Experimental results

Researchers measured BiSeBr (Pnma, Z = 4, powder XRD) and found that its cell volume is 353.5 Å³, or 29.46 Å³ per atom. When CaWO4 (scheelite, I41/a, Z = 4) is measured, the cell volume is 313.9 Å³, or 13.08 Å³ per atom. Researchers measured PrCrO3 (orthorhombic perovskite, Pnma, 20 atoms per cell, 10 K, Pbnm setting, neutron powder diffraction) and found that its cell volume is 229.5 Å³, or 11.48 Å³ per atom. When BaTi2O5 (Pnma, Z = 4, diffraction) is measured, the cell volume is 439.3 Å³, or 13.73 Å³ per atom. Researchers measured Ho2Ge2O7 (tetragonal, P41212, Z = 4, powder XRD) and found that its cell volume is 572.8 Å³, or 13.02 Å³ per atom. When KAl3(SO4)2(OH)6 (alunite, R-3m, hexagonal axes, Z = 3) is measured, the cell volume is 727.9 Å³, or 9.33 Å³ per atom. When MgIn (P4/mmm, 2 atoms per cell, diffraction) is measured, the cell volume is 46.06 Å³, or 23.03 Å³ per atom. Researchers measured NiBr2 (C19, R-3m, hexagonal axes, 9 atoms per cell) and found that its cell volume is 221 Å³, or 24.55 Å³ per atom. When ZrW2O8 (cubic, P213, 44 atoms per cell) is measured, the cell volume is 767.1 Å³, or 17.43 Å³ per atom. Researchers measured K3UO2F5 (I41/a, Z = 8, diffraction) and found that its cell volume is 1524 Å³, or 17.32 Å³ per atom. When SrLiGaN2 (C2/m, 60 atoms per cell, diffraction) is measured, the cell volume is 779.8 Å³, or 13.00 Å³ per atom. Researchers measured ZrMnP (orthorhombic TiNiSi-type, Pnma, 12 atoms per cell, single crystal, 293 K, Pnma setting, single-crystal X-ray diffraction) and found that its cell volume is 175.9 Å³, or 14.66 Å³ per atom.